Computed values

Task: estimate the r2SCAN result for ZrTi3N4 (Pm-3m).
Answer: vibrational entropy (50 K) 3.2 J/(mol K), vibrational entropy (100 K) 24.8 J/(mol K), vibrational entropy (200 K) 83.2 J/(mol K), vibrational entropy (298 K) 138.4 J/(mol K), vibrational entropy (600 K) 258.4 J/(mol K) and vibrational entropy (1000 K) 355.2 J/(mol K)

Task: estimate the r2SCAN+U result for Na<sub>3</sub>CrCl<sub>6</sub> (sodium chromium chloride) (P-31c).
Answer: isochoric heat capacity (50 K) 72 J/(mol K), isochoric heat capacity (100 K) 156 J/(mol K), isochoric heat capacity (200 K) 217 J/(mol K), isochoric heat capacity (298 K) 234 J/(mol K), isochoric heat capacity (600 K) 245 J/(mol K) and isochoric heat capacity (1000 K) 248 J/(mol K)

Q: What does PBEsol+DMFT give for SrRu<sub>2</sub>As<sub>2</sub> (strontium ruthenium arsenide) (I4/mmm)?
A: The electronic heat capacity coefficient γ is 4.445 mJ/(mol K²).
In the lab, it shows a Sommerfeld coefficient of 4.1 mJ/(mol K²) (below 8 K, from the heat capacity, on a polycrystal).

Task: estimate the r2SCAN+rVV10 result for Si(NH<sub>3</sub>)<sub>2</sub>F<sub>4</sub>·2NH<sub>3</sub> (Cmce).
Answer: vibrational entropy (50 K) 27 J/(mol K), vibrational entropy (100 K) 78 J/(mol K), vibrational entropy (200 K) 178 J/(mol K), vibrational entropy (298 K) 265 J/(mol K), vibrational entropy (600 K) 466 J/(mol K) and vibrational entropy (1000 K) 653 J/(mol K)

Task: estimate the r2SCAN+rVV10 result for Ba<sub>3</sub>Y<sub>3</sub>ScSe<sub>8</sub> (barium yttrium scandium selenide) (R-3m).
Answer: energy above hull 47 meV/atom, cohesive energy 5.23 eV/atom, states at Fermi level 0.30 per eV per atom, unenhanced Sommerfeld coefficient 10.6 mJ/(mol K²) and density 5.06 g/cm³

Q: What does PBEsol+DMFT give for Hf<sub>4</sub>Ir<sub>4</sub>Co<sub>4</sub>ZnIn<sub>3</sub> (P-43m)?
A: The electronic heat capacity coefficient γ is 75.49 mJ/(mol K²).

Task: estimate the r2SCAN result for intermetallic ZrFe<sub>4</sub>Al<sub>8</sub> (I4/mmm).
Answer: isochoric heat capacity (50 K) 30 J/(mol K), isochoric heat capacity (100 K) 126 J/(mol K), isochoric heat capacity (200 K) 242 J/(mol K), isochoric heat capacity (298 K) 282 J/(mol K), isochoric heat capacity (600 K) 313 J/(mol K) and isochoric heat capacity (1000 K) 320 J/(mol K)

Q: What does r2SCAN give for intermetallic TiPd<sub>6</sub>Cu<sub>2</sub> (C2/m)?
A: The energy above hull is 38 meV/atom, the cohesive energy is 4.45 eV/atom, the states at Fermi level is 0.37 per eV per atom, the unenhanced Sommerfeld coefficient is 7.83 mJ/(mol K²) and the density is 10.57 g/cm³.

Q: What does r2SCAN+rVV10 give for BaCaMgAs<sub>2</sub> (barium calcium magnesium arsenide) (Cmc2<sub>1</sub>)?
A: The vibrational entropy (50 K) is 22.0 J/(mol K), the vibrational entropy (100 K) is 66.0 J/(mol K), the vibrational entropy (200 K) is 135.0 J/(mol K), the vibrational entropy (298 K) is 181.0 J/(mol K), the vibrational entropy (600 K) is 265.5 J/(mol K) and the vibrational entropy (1000 K) is 328.5 J/(mol K).

Task: estimate the r2SCAN result for intermetallic YPd<sub>4</sub>Au<sub>7</sub> (P-1).
Answer: energy above hull 33 meV/atom, cohesive energy 4.04 eV/atom, states at Fermi level 0.32 per eV per atom, unenhanced Sommerfeld coefficient 9.1 mJ/(mol K²), density 15.19 g/cm³ and formation energy with spin-orbit coupling -0.339 eV/atom

Task: estimate the r2SCAN result for Hf<sub>2</sub>PdN (hafnium palladium nitride) (Cmcm).
Answer: energy above hull 62 meV/atom, cohesive energy 6.67 eV/atom, states at Fermi level 0.67 per eV per atom, unenhanced Sommerfeld coefficient 6.28 mJ/(mol K²), density 13.26 g/cm³ and formation energy with spin-orbit coupling -1.265 eV/atom

Q: What does r2SCAN give for intermetallic Pd<sub>2</sub>AuZn (I4/mmm)?
A: The energy above hull is 41 meV/atom, the cohesive energy is 3.63 eV/atom, the states at Fermi level is 0.24 per eV per atom, the unenhanced Sommerfeld coefficient is 2.28 mJ/(mol K²), the density is 12.95 g/cm³ and the formation energy with spin-orbit coupling is -0.363 eV/atom.

Q: What does PBEsol+DMFT give for CuAu-type NiPt?
A: The electronic heat capacity coefficient γ is 14.648 mJ/(mol K²).
When Pt0.5Ni0.5 (alloy, disordered fcc, Fm-3m) is measured, the Sommerfeld coefficient is 12.81 mJ/(mol K²) (polycrystal, disordered, low-temperature specific heat).

Task: estimate the r2SCAN result for GdRhIn (P-62m).
Answer: energy above hull 9 meV/atom, cohesive energy 4.75 eV/atom, states at Fermi level 0.61 per eV per atom, unenhanced Sommerfeld coefficient 4.32 mJ/(mol K²) and density 9.67 g/cm³

Q: What does PBEsol+DMFT give for VNiGe (vanadium nickel germanide) (P-6m2)?
A: The electronic heat capacity coefficient γ is 13.551 mJ/(mol K²).

Task: estimate the r2SCAN result for MgAg6Sn (P4/mmm).
Answer: energy above hull 27 meV/atom, cohesive energy 2.81 eV/atom, states at Fermi level 0.30 per eV per atom, unenhanced Sommerfeld coefficient 5.60 mJ/(mol K²), density 9.06 g/cm³ and formation energy with spin-orbit coupling -0.039 eV/atom

Task: estimate the r2SCAN result for KLi<sub>2</sub>Ga<sub>2</sub>Ge<sub>2</sub> (potassium lithium gallium germanide) (R-3m).
Answer: energy above hull 2 meV/atom, cohesive energy 2.83 eV/atom, states at Fermi level 0.17 per eV per atom, unenhanced Sommerfeld coefficient 2.87 mJ/(mol K²) and density 3.90 g/cm³

Q: What does r2SCAN give for intermetallic Fe<sub>5</sub>Ni<sub>5</sub>Cu<sub>2</sub> (C2/m)?
A: The energy above hull is 69 meV/atom, the cohesive energy is 4.55 eV/atom, the states at Fermi level is 0.64 per eV per atom, the unenhanced Sommerfeld coefficient is 18.2 mJ/(mol K²) and the density is 8.60 g/cm³.

Q: What does r2SCAN give for V<sub>3</sub>AlC (vanadium aluminum carbide) (Cmcm)?
A: The vibrational entropy (50 K) is 3.0 J/(mol K), the vibrational entropy (100 K) is 18.0 J/(mol K), the vibrational entropy (200 K) is 59.5 J/(mol K), the vibrational entropy (298 K) is 95.0 J/(mol K), the vibrational entropy (600 K) is 171.0 J/(mol K) and the vibrational entropy (1000 K) is 232.0 J/(mol K).

Task: estimate the PBEsol+DMFT result for intermetallic Co<sub>2</sub>Pt<sub>5</sub>Ni<sub>3</sub> (C2/m) ((001) plane strained biaxially by +0.8%).
Answer: electronic heat capacity coefficient γ 115.2 mJ/(mol K²)

Task: estimate the PBEsol+DMFT result for Hf<sub>3</sub>Zr<sub>2</sub>RuN<sub>6</sub> (hafnium zirconium ruthenium nitride) (P3m1).
Answer: electronic heat capacity coefficient γ 10.57 mJ/(mol K²)

Task: estimate the PBEsol+DMFT result for intermetallic Ti<sub>2</sub>TaFe (P4/mmm).
Answer: electronic heat capacity coefficient γ 8.376 mJ/(mol K²)

Q: What does r2SCAN+rVV10 give for amorphous La75Mg25 oxynitride with 13% N (remark: a learned potential made the glass)?
A: The vibrational entropy at 300 K is 3.03 k_B per atom and the zero-point energy is 51.7 meV/atom.

Q: What does r2SCAN, harmonic give for CsLaCdSe<sub>3</sub> (cesium lanthanum cadmium selenide) (Cmcm)?
A: The ratio of the lowest phonon gap's upper edge to its lower (1 if there is no gap) by r2SCAN is 1, the zero-point energy by r2SCAN is 19.4 meV per atom and the vibrational entropy at 298 K by r2SCAN is 276.6 J/(mol K).